{"compound": "Sc6RuP2", "space_group": "P-62m", "system": "(10-10) surface, 18.5 Å film", "method": "HSE06", "near-Fermi-level density of states (DOS, window half-width ≈ 0.2 eV) [states/eV per atom]": 0.654}
{"compound": "osbornite (TiN)", "system": "biaxial ε∥ = +2.4%, (111) plane", "method": "PBEsol", "near-Fermi-level density of states (DOS, window half-width ≈ 0.2 eV) [states/eV per atom]": 0.421, "average Fermi velocity [10⁵ m/s]": 6.958, "direction-averaged ωp [eV]": 7.682, "in-plane Drude plasma frequency [eV]": 7.569, "bare c-axis plasma frequency ωp,c [eV]": 7.904, "direction-averaged ρλ [10⁻¹⁶ Ω m²]": 6.081, "observed": "unstrained TiN (Fm-3m): plasma energy 7 eV"}
{"compound": "NaHg", "space_group": "Cmcm, #63", "method": "PBEsol", "near-Fermi-level density of states (DOS, window half-width ≈ 0.2 eV) [states/eV per atom]": 0.358}
{"compound": "SnZn3", "space_group": "Pm-3m, #221", "method": "PBEsol", "near-Fermi-level density of states (DOS, window half-width ≈ 0.2 eV) [states/eV per atom]": 0.372, "Hill shear modulus [GPa]": 8.25, "E_Hill [GPa]": 23.79, "single-crystal elastic constant C11 [GPa]": 98.73, "single-crystal elastic constant C12 [GPa]": 52.98, "single-crystal elastic constant C44 [GPa]": 3.48}
{"compound": "hexagonal close-packed Ti", "system": "biaxial ε∥ = +1.5%, (10-10) plane", "method": "WC", "near-Fermi-level density of states (DOS, window half-width ≈ 0.2 eV) [states/eV per atom]": 1.169, "average Fermi velocity [10⁵ m/s]": 2.667, "direction-averaged ωp [eV]": 3.872, "direction-averaged ρλ [10⁻¹⁶ Ω m²]": 11.30, "E_strain [meV atom⁻¹]": 4.056, "average of the two in-plane principal stresses (tension taken as positive) [GPa]": 2.542, "observed": "unstrained Ti (P63/mmc): plasma energy 2.52 eV (Drude fit by eye to infrared optical constants)"}
{"compound": "TiTa", "space_group": "Imma, #74", "method": "LAK", "near-Fermi-level density of states (DOS, window half-width ≈ 0.2 eV) [states/eV per atom]": 1.766, "average Fermi velocity [10⁵ m/s]": 2.879}
{"compound": "B2Al2NP3", "space_group": "P3m1, #156", "system": "+1% uniaxial strain parallel to [11-20]", "method": "r2SCAN+D3(BJ)", "near-Fermi-level density of states (DOS, window half-width ≈ 0.2 eV) [states/eV per atom]": 0.035}
{"compound": "WPt4", "space_group": "I4/m, #87", "system": "biaxial ε∥ = +2.4%, (110) plane", "method": "PBEsol", "near-Fermi-level density of states (DOS, window half-width ≈ 0.2 eV) [states/eV per atom]": 0.865, "E_strain [meV atom⁻¹]": 22.06, "average of the two in-plane principal stresses (tension taken as positive) [GPa]": 9.487}